Simulation summary

We ran HSE on Ta2P3 [P-6m2] and found that its density of states within about 0.2 eV of the Fermi energy is 0.489 states/eV per atom.
When electrons in CuAu-ordered CuInS2 [P-4m2] is calculated with HSE06 + SOC, the thermoelectric power (TEP) at 600 K with doping of 1e+18 per cubic centimetre is -344 uV/K, the thermoelectric power (TEP) at 600 K with doping of 1e+19 per cubic centimetre is -164 uV/K and the thermoelectric power (TEP) at 600 K with doping of 1e+20 per cubic centimetre is -53 uV/K.
We ran r²SCAN on tetragonal CaPd4Ga2 [P42/mnm] and found that its formation enthalpy is -0.72 eV/atom.
When tetragonal La2Ni3GaSn4 [P-4m2] is calculated with r²SCAN, the bare plasma frequency ω_pl is 4.10 eV, the root mean square (RMS) electron velocity on the Fermi surface is 5.78 ×10⁵ m/s, the ρ_0 × λ is 17.6 ×10⁻¹⁶ Ω m², the minimum plasma frequency is 2.56 eV, the max. plasma freq. is 4.69 eV and the product of resistivity and electron mean free path along the most favourable axis is 13.8 ×10⁻¹⁶ Ω m².
When rhombohedral Ba3AgSbO6 [R-3c] is calculated with r²SCAN, the static dielectric constant ε_0 is 15.1.
We ran r²SCAN on tetragonal CaCuMg14O16 [P4/mmm] and found that its saturation magnetic polarisation J_s is 0.038 T.
We ran r²SCAN on 8H-ZnS (+0.8% (11-20) biaxial strain) and found that its softest optical mode frequency at q = 0 (negative if unstable) is 33.67 cm⁻¹, its relative permittivity ε_r (electronic contribution, averaged over directions) is 5.421 and its long-wavelength refractive index n_∞ averaged over polarisation directions is 2.328. When unstrained ZnS (phase not stated) is measured, the electronic permittivity is 5.2 (optical dielectric constant) and the refractive index is 2.3 (at 1000 nm).
When monoclinic ZrSe3 [P21/m] ([010], [100] shear strain component = +0.75%) is calculated with rev-vdW-DF2 (remark: doubtful: the gap is so narrow that the bands may be crossed or inverted), the calculated band gap is 0.06 eV. Experiment gives unstrained ZrSe3 (P21/m) a band gap of 1.1 eV (single crystal, 295 K, optical absorption).
We ran r²SCAN on Ce5Cr2S12 [C2/m] and found that its worst-axis ρ_0λ is 335 ×10⁻¹⁶ Ω m² and its current spin polarisation P is 100 %.
We ran PBEsol+DMFT on a neutral O interstitial in Mg6CrS8 [Fm-3m] (30-atom cell) and found that its highest long-lived on-site d-electron moment in the paramagnetic (PM) phase is 3.108 Bohr magnetons and its highest instantaneous on-site magnetic moment of the d electrons is 3.337 Bohr magnetons.
We ran r2SCAN+U on AgZnFeF6 [P-31c] and found that its energy separation to the next valence band of the same spin is 0.00 eV.
When a Cu-site vacancy in rhombohedral CuSbS3 [R-3] is calculated with r2SCAN+rVV10 with HSE06 band edges, the (0/-1) thermodynamic transition level above the valence band edge is 0.85 eV and the (0/-1) thermodynamic transition level below the conduction band edge is 0.02 eV.
We ran r2SCAN, harmonic on β1-Ni3Si and found that its r2SCAN-calculated lowest optical vibrational frequency at Γ (minus sign for imaginary modes) is 211 cm⁻¹, its highest Γ-point phonon frequency without LO-TO splitting (r2SCAN) is 338 cm⁻¹, its lowest cell-doubling phonon frequency (r2SCAN, negative if imaginary) is 69 cm⁻¹, its frequency of the most unstable phonon mode from r2SCAN (negative, or 0 if all modes are stable) is 0 cm⁻¹, its phonon cutoff frequency from r2SCAN is 358 cm⁻¹ and its mode-averaged phonon frequency ω_avg from the r2SCAN meta-GGA is 233 cm⁻¹.
We ran r²SCAN on tetragonal Ni5ZnSb [P4/mmm] and found that its NN Ni–Ni separation is 2.48 Å, its nearest-neighbour bond length d(Ni–Zn) is 2.48 Å and its nearest-neighbour bond length d(Ni–Sb) is 2.55 Å.
When monoclinic ZnAlPO [C2/c] is calculated with r2SCAN+rVV10, the magnetic moment per atom is 0.00 μB/atom.
We ran r2SCAN+rVV10 on cubic CsHgF3(100) covered by cubic NaF(100) and found that its work of interfacial separation is 0.810 J/m^2, its shortest interatomic distance across the interface is 2.34 Å and its interfacial dipole shift is -0.511 eV.
We ran r²SCAN on a (100)-oriented tetragonal TbCu4Al8 surface [I4/mmm] (a half layer of Al termination above TbAl4) and found that its WF is 4.08 eV.
We ran OFR2 on InPS2 [R-3m] and found that its density of states within about 0.2 eV of the Fermi energy is 0.238 states/eV per atom and its avg. Fermi velocity v_F is 6.499 10⁵ m/s.
When tetragonal SrCeVO4 [I4mm] is calculated with r2SCAN+U shifted to the HSE06 gap, the calculated energy difference ΔE (absorption onset minus band gap) is 1.11 eV and the direct absorption onset at α = 10 μm⁻¹ is 3.71 eV.
We ran r²SCAN on triclinic KLiSeO3·2H2O [P1] and found that its formation enthalpy is -1.34 eV/atom.
We ran GGA-PBEsol on orthorhombic SrPdFeGe2 [F222] and found that its magnetic moment per atom is 0.37 μB/atom.
When chalcopyrite ZnSnSb2(101) covered by orthorhombic TiSi(001) is calculated with r2SCAN+rVV10 (remark: this method failed a lab check: work of separation), the work of interfacial separation is 1.50 J/m^2.
We ran HSE06 + SOC on hole-type charge carriers in rosiaite-type SrSb2O6 (remark: The holes are so heavy that they may hop rather than move in bands, which the calculation assumes) and found that its thermoelectric power (TEP) at 600 K with doping of 1e+18 per cubic centimetre is 864 uV/K, its thermoelectric power (TEP) at 600 K with doping of 1e+19 per cubic centimetre is 666 uV/K, its thermoelectric power (TEP) at 600 K with doping of 1e+20 per cubic centimetre is 468 uV/K and its thermoelectric power (TEP) at 600 K with doping of 1e+21 per cubic centimetre is 270 uV/K.
We ran vdW-DF2 on monoclinic Bi2Hg3S2Cl8 [C2/m] and found that its formation enthalpy is -0.83 eV/atom.